We ran DFT-PBEsol on the zinc germanium nitride (11-20) surface [R3m] (8.0 Å thick film) and found that its surface EA is 5.06 eV.

We ran DFT-PBE on the Cd2SSe (11-20) surface [R-3m] (7.9 Å thick film) and found that its surface EA is 4.93 eV.

When the AsGa6P3Sb2 (1 0 0) surface [C2] (6.1 Å thick film) is calculated with DFT-r2SCAN, the surface EA is 4.67 eV.

When CdS (P63mc) is measured, the surface electron affinity is 4.5 eV (n-type). We ran DFT-PBE on the wurtzite cadmium(II) sulfide (10-10) surface (14.6 Å thick film) and found that its surface EA is 4.62 eV.

We ran optB88-vdW on a free-standing 2D crystal of tungsten disulphide (two monolayers in the same orientation, sulfur above sulfur) and found that its EA is 4.10 eV.

We ran DFT-PBE on the (11-20) surface of BAlAsSb [R3m] (7.8 Å film) and found that its surface EA is 4.34 eV.

As measured, the (110) surface of GaP (F-43m) has a surface electron affinity of 3.74 eV ((110) face, photoemission ionisation energy less the band gap). When the gallium(III) phosphide (1 1 0) surface (11.5 Å thick film) is calculated with PW91, the surface EA is 4.15 eV.

In the lab, AlAs (F-43m) shows a surface electron affinity of 3.5 eV (approximate value). When the (110) surface of zinc-blende AlAs [F-43m] (6.1 Å film) is calculated with r2SCAN+rVV10, the surface EA is 5.06 eV.

We ran PBEsol+D3(BJ) on a sheet of BiSb3Se6 [Cm] (1 layer) and found that its surface EA is 4.79 eV.

When the Al2Si2Sr (11-20) surface [P-3m1] (10.4 Å thick film) is calculated with DFT-PBEsol, the surface EA is 3.53 eV.

We ran DFT-PBEsol on a neutral sulfur monovacancy (next to 3 In) in a sheet of GaInS2 (36-atom host supercell) (remark: doubtful) and found that its EA is 4.62 eV.

We ran LAK on a free-standing 2D crystal of BiGeSbSe4 (remark: doubtful) and found that its EA is 4.66 eV.

Measurements on the (110) surface of InP (F-43m) find a surface electron affinity of 4.4 eV ((110) face, derived from the photoelectric threshold). When the indium(III) phosphide (1 1 0) surface (8.4 Å thick film) is calculated with DFT-PBE, the surface EA is 4.03 eV.

When the barium hydride (1 0 0) surface [Pnma] (9.9 Å thick film) is calculated with vdW-DF-cx, the surface EA is 1.57 eV.

When the lanthanum yttrium oxide (11-20) surface [P3m1] (5.7 Å thick film) is calculated with HSE06@PBE, the surface EA is 1.18 eV.

When the (010) surface of Sn2SiGe3 [Cm] (6.3 Å film, hydrogen-capped) is calculated with DFT-PBE, the surface EA is 3.12 eV.

We ran optB86b-vdW on a free-standing 2D crystal of GaIn5Se6 (remark: doubtful) and found that its EA is 4.62 eV.

We ran DFT-PBEsol on the (11-20) surface of HgAs2O6 [P-31m] (5.0 Å film) and found that its surface EA is 4.65 eV.

When a free-standing 2D crystal of BiSbTe3 [R3m] (2 monolayers) is calculated with PBE+D3(BJ) (remark: doubtful), the surface EA is 4.38 eV.

We ran DFT-PBE on the (100) surface of Sc4YN5 [C2/m] (9.4 Å film) and found that its surface EA is 3.11 eV.

When the (110) surface of NaNO2 [Imm2] (11.9 Å film) is calculated with DFT-PBEsol, the surface EA is 3.24 eV.

We ran DFT-HSE06 on the As2GaIn2P (11-20) surface [P3m1] (6.2 Å thick film) and found that its surface EA is 4.44 eV.

When the Ba2O6PbSn (1 0 0) surface [I4/m] (5.9 Å thick film) is calculated with DFT-PBEsol, the surface EA is 4.24 eV.

We ran PBE0@PBE on a sheet of MgCdI4 [C2/m] (2 layers) and found that its surface EA is 3.31 eV.